Simulation summary

crystal, symmetry, system, functional, remark, result, experiment
rhombohedral Cs₃Zn₂CoF₉, "R3̄m, No. 166", -, r2SCAN+U, -, energy above hull 8 meV/atom; density 5.08 g/cm³, -
Er(HSO₄)₃-II, -, -, DFT (r2SCAN), -, mean Bader charge (Er) 2.40 e; mean Bader charge (H) 0.67 e; mean Bader charge (S) 4.10 e; mean Bader charge (O) -1.39 e, -
Li2S, Pnma, -, DFT (r2SCAN), -, "rms displacement at 298 K (Li, a) 0.142 Å; rms displacement at 298 K (Li, b) 0.151 Å; rms displacement at 298 K (Li, c) 0.139 Å; rms displacement at 298 K (S, a) 0.098 Å; rms displacement at 298 K (S, b) 0.105 Å; rms displacement at 298 K (S, c) 0.101 Å", -
YMn2Si2, I4/mmm, -, DFT (r2SCAN), -, calculated band gap 0.0 eV, -
Cu2PtSi, Imm2, -, DFT (r2SCAN), -, interband ε2 (0.5 eV) 17; interband ε2 (0.75 eV) 31; interband ε2 (1 eV) 43; interband ε2 (1.25 eV) 25; interband ε2 (1.5 eV) 19; interband ε2 (2 eV) 19, -
tetragonal Co₂CuGe, "I4/mmm, No. 139", -, DFT (r2SCAN), -, Curie Weiss temperature -325 K, -
orthorhombic La₃Rh₂Si₃, "Cmcm, No. 63", -, DFT (r2SCAN), -, "electrons per atom (filled shells, La 5d) 2.2; band centre from the Fermi level (filled shells, La 5d) -2.27 eV; electrons per atom (filled shells, La 4f) 0.2; band centre from the Fermi level (filled shells, La 4f) -1.69 eV; electrons per atom (filled shells, Rh 4d) 8.3; band centre from the Fermi level (filled shells, Rh 4d) -2.88 eV", -
tetragonal Ti₃VPd₁₂, "P4/mmm, No. 123", -, DFT (r2SCAN), -, plasma frequency 2.83 eV; rms Fermi velocity 4.81 ×10⁵ m/s; resistivity times mean free path 36.4 ×10⁻¹⁶ Ω m²; lowest plasma frequency 2.44 eV; highest plasma frequency 3.01 eV; resistivity times mean free path along best axis 31.2 ×10⁻¹⁶ Ω m², -
rhombohedral Au₂SbTe, "R3̄m, No. 166", -, DFT (r2SCAN), -, interband ε2 (3 eV) 10; interband ε2 (5 eV) 4.3, -
Pm-3m BaSnO3(100) on I4/mmm Ca4As2O(001), -, -, r2SCAN+rVV10, -, work of separation 1.72 J/m²; shortest distance across 2.34 Å; interface dipole -0.108 eV, -
film of TeO₂(110) on CaI₂(0001), -, -, r2SCAN+rVV10 with HSE06 band edges, -, valence offset (film less substrate) -0.20 eV; conduction offset (film less substrate) -0.35 eV, -
hexagonal BaPt, "P6₃/mmc, No. 194", n-type carriers, HSE06 with spin–orbit coupling, -, Seebeck coefficient at 900 K (doping 1e+18 per cm³) -21 μV/K; Seebeck coefficient at 900 K (doping 1e+19 per cm³) -22 μV/K; Seebeck coefficient at 900 K (doping 1e+20 per cm³) -27 μV/K; Seebeck coefficient at 900 K (doping 1e+21 per cm³) -53 μV/K, -
MgPbZnSe3, P3m1, -, DFT-LDA, doubtful: it includes the strain energy of another functional's geometry, formation energy -0.7 eV per atom, -
monoclinic CaInSn, "P2₁/c, No. 14", 119Sn Mössbauer spectrum, DFT (r2SCAN), -, isomer shift against CaSnO3 or SnO2 (Sn) 2.09 mm/s; quadrupole splitting (Sn) -0.94 mm/s; field gradient Vzz (Sn) 10.7 ×10²¹ V/m²; field gradient's asymmetry (Sn) 0.65, -
film of SrBi₂O₄(100) on Si₂CN₄(100), -, -, r2SCAN+rVV10 with HSE06 band edges, -, valence offset (film less substrate) -0.22 eV; conduction offset (film less substrate) -2.46 eV, -
Y2TiAu6, P6/mmm, -, DFT (r2SCAN), -, net magnetic moment 0.2 μB per atom, -
monoclinic C₈H₈Br₄, "P2₁/c, No. 14", -, r2SCAN+rVV10, -, volume 13 Å³ per atom, "volume = 13.40 Å³/atom (173 K, diffraction)"
cubic Ta₂MoMn, "Fm3̄m, No. 225", -, DFT (r2SCAN), -, nearest neighbours (Ta–Mn) 2.72 Å; nearest neighbours (Ta–Mo) 2.72 Å, -
triclinic BaSrYWO₆, "P1̄, No. 2", -, hybrid DFT (HSE06), -, calculated band gap 1.2 eV, -
cubic LiZrPdTl, "F4̄3m, No. 216", -, DFT (r2SCAN), -, nearest neighbours (Li–Tl) 2.83 Å; nearest neighbours (Li–Zr) 2.83 Å; nearest neighbours (Zr–Pd) 2.83 Å, -
monoclinic ErMoO₄Cl, "C2/m, No. 12", "Mg_Er defect, optimal growth conditions for forming the defect", r2SCAN with HSE06 band edges, -, formation energy with Fermi level at valence band top (charge +1) 1.85 eV; formation energy with Fermi level at valence band top (charge 0) 2.15 eV; formation energy with Fermi level at valence band top (charge -1) 3.23 eV, -
Sr6LiMgIn4, C2/m, -1.5% uniaxial strain along [100], DFT-LDA, -, calculated band gap 0.0 eV, -
calcite-type FeBO₃, -, boron 1s core state, hybrid DFT (HSE06), -, binding energy from the valence band top 188.06 eV, -
rhombohedral Ti₂Zn₁₇, "R3̄m, No. 166", -, DFT (r2SCAN), -, mean Bader basin volume (Ti) 13.5 Å³; mean Bader basin volume (Zn) 14.5 Å³, -
monoclinic ZrTa₂Se₆, "C2/m, No. 12", -, r2SCAN+D4, -, "barrier to sliding 2.12 meV/Å²; barrier to sliding, at the harder gap if there are two 2.12 meV/Å²", -
tetragonal Pt₄Cu₃Al, "I4/mmm, No. 139", -, DFT (r2SCAN), -, unscreened plasma energy of free electrons 5.44 eV; least unscreened plasma energy over polarisations 5.32 eV; plasmonic quality −ε1/ε2 at 633 nm 0.20; sunlight absorbed by an opaque piece 35 %; daylight through a 10 nm film 25 %; mean interband ε2 from 800 to 2500 nm 35, -
Na2Mn2CrO6, C2, -, r2SCAN+U, -, Curie Weiss temperature 23 K, -
cubic Cs₃RhH₆, "Fm3̄m, No. 225", -, DFT (r2SCAN), -, energy above hull 0.0 meV/atom; cohesive energy 2.54 eV/atom; density 4.46 g/cm³, -
RaMg2As2, P-3m1, -, hybrid DFT (HSE06), -, calculated least direct gap 1.84 eV; calculated band gap with spin-orbit coupling 1.59 eV; calculated least direct gap with spin-orbit coupling 1.73 eV, -
tetragonal Y₂Ir₄ZnGe₃, "P4̄m2, No. 115", -, DFT (r2SCAN), -, elastic constant (C11) 209 GPa; elastic constant (C12) 156 GPa; elastic constant (C13) 145 GPa; elastic constant (C33) 227 GPa; elastic constant (C44) 41.3 GPa; elastic constant (C66) 61.0 GPa, -
TiNi6Al6, Immm, -, DFT (r2SCAN), -, log moment slope with log volume 2.47; hydrostatic bulk modulus 161 GPa, -
orthorhombic Hf₂TiNi₄Si₄, "Immm, No. 71", -, TM, -, density of states within about 0.4 eV of the Fermi level 0.420 states/eV per atom, -